First-principles data

crystal & space group & system & functional & result & lab value \\
\hline
TaWN & P3m1 & - & r2SCAN & heat of formation -0.37 eV atom⁻¹ & - \\
Cd1 Pd3 & I4/mmm, No. 139 & - & r2SCAN & volume 15.9 Å³/atom & - \\
rock-salt sodium iodide & - & at 0.5 GPa & PBE & volume 33.8 Å³/atom & NaI (Fm-3m) at ambient pressure: volume = 33.90 Å³/atom (diffraction) \\
Ba1 Ca1 O6 Ti2 & Pmm2, No. 25 & - & r2SCAN+rVV10 & calculated minimum direct energy gap 3.047 eV & - \\